Calculated properties

SrRuO4 (I41/a) / a learned potential, harmonic, at constant volume, without any electrons' part, on a structure that the potential relaxed and DFT didn't / lattice specific heat Cv at 298 K (harmonic phonons, ML potential): 118.8 J/(mol K)
LaRhBN (P4/nmm), (001) surface, 7.5 Å film / PBEsol+DMFT / coefficient of the T-linear term in the electronic heat capacity: 2.600 mJ/(mol K²)
NbAs (I41md) / PBEsol+DMFT / coefficient of the T-linear term in the electronic heat capacity: 0.350 mJ/(mol K²) [measured: Sommerfeld coefficient 0.09 mJ/(mol K²) (below 7 K, by thermal relaxation calorimetry, on three single crystals together)]
NaTaWN4 (Pnma) / PET-MAD, harmonic, on a structure that the potential relaxed and DFT didn't / MLIP ratio of the top to the bottom of the first phonon gap (1 if gapless): 1.06 / EZP (ML potential): 71.4 meV atom⁻¹ / vibrational entropy at 298 K from a machine-learning potential: 139.3 J/(mol K)